Computed values

HSE06 predicts that FeLaBa₂O₆ (Fm3̄m) (remark: not the ground state) has a volume per atom of 15 A^3/atom.
r2SCAN+U predicts that Cr₃Cu₃Li₄Te₂O₁₆ (P1) has a volume per atom of 10 A^3/atom.
PBEsol gives PdRb₂I₆ (I4/m) (remark: doubtful: it relaxed to a cell whose proportions differ from the given one's by over 8%) a volume per atom of 37 A^3/atom. In the lab, PdRb2I6 (Fm-3m) shows a volume of 38.87 Å³/atom (diffraction).
LDA gives Tl2MgBr2Cl2 (I4/mmm) a volume per atom of 27 A^3/atom.
SevenNet-0 (machine-learned potential) gives NbTaSc₆O₂ (Fm3̄m) a volume per atom of 18 A^3/atom.
r2SCAN+rVV10 gives BeCdTe₂ (P4̄m2) a volume per atom of 28 A^3/atom.
r2SCAN predicts that Ga₃RhSr₃ (C2/m) has a volume per atom of 27 A^3/atom.
PBEsol predicts that SnCoNb (F4̄3m) has a volume per atom of 17 A^3/atom. Measurements on SnCoNb (F-43m) find a volume of 17.53 Å³/atom (diffraction).
OFR2 gives AlAgSe₂ (P3m1) ((0001) biaxial strain, ε = -0.5%) a volume per atom of 21 A^3/atom. In experiments on unstrained AlAgSe2 (I-42d), the volume is 23.83 Å³/atom (diffraction).
r2SCAN gives Cu₆Ba₂As₅ (I4/mmm) a volume per atom of 20 A^3/atom.
r2SCAN predicts that InCaSr₂N (P4/mmm) has a volume per atom of 28 A^3/atom.
r2SCAN gives TcTi₃O (P4/mmm) a volume per atom of 13 A^3/atom.